First-principles data

## SnCsI2Br perovskite [P4/mmm, no. 123]
DFT-HSE06 results
calculated least direct gap: 0.47 eV
calculated band gap with spin-orbit coupling: 0.13 eV
calculated least direct gap with spin-orbit coupling: 0.13 eV
experiment: SnCsI2Br (alloy, Pm-3m): band gap = 1.41 eV (film, 295 K, diffuse reflectance); SnCsI2Br (phase not stated): optical gap = 1.37 eV (Tauc plot)

## hexagonal close-packed Ti, (10-10) in-plane biaxial strain of +2.4%, no out-of-plane cell relaxation
vdW-DF results
lowest optical phonon at the zone centre (negative if imaginary): 127.5 cm⁻¹

## UCaBa2S6 [P21/c, no. 14]
r2SCAN+rVV10 results
energy above hull: 0.0 meV/atom
cohesive energy: 5.19 eV/atom
density: 4.55 g/cm³
formation energy with spin-orbit coupling: -2.094 eV/atom

## BiTeCl [P63mc, no. 186]
r2SCAN shifted to the HSE06 gap with spin–orbit coupling results
calculated onset above band gap: 0.08 eV
onset of direct absorption at 10 per μm: 1.63 eV
direct absorption at 589 nm: 19 per μm
efficiency of an ideal solar cell 0.5 μm thick by direct absorption: 27.2 %

## 6-MnP4
r2SCAN with spin–orbit coupling results
remark: The undoped crystal's own electrons and holes change the coefficient by 10 μV/K or more up to 10¹⁸ per cm³ at 600 K and up to 10¹⁹ at 900 K, and the second set's often at heavier doping and lower temperature too. Those values hang on the gap, and on giving electrons and holes the same relaxation time. r2SCAN usually makes a gap too narrow
undoped Seebeck coefficient (best conducting, 600 K): 249 μV/K
undoped Seebeck coefficient (best conducting, 900 K): 270 μV/K
undoped Seebeck coefficient (second, 600 K): 91 μV/K

## AgBiSnS3 [P21/m]
r2SCAN+rVV10 results
highest phonon frequency: 281 cm-1
mean phonon frequency: 132 cm-1
Debye temperature of the mean phonon frequency: 253 K
widest phonon gap: 0 cm-1
zero point energy: 24.5 meV/atom
isochoric specific heat at 298 K: 0.269 J/(g K)

## rock-salt CaSe [Fm-3m]
HSE06+D3 results
magnetic moment: 0.00 μB/atom

## Au4CuMg3 [P4/mmm, no. 123]
DFT-r2SCAN results
formation energy: -0.47 eV/atom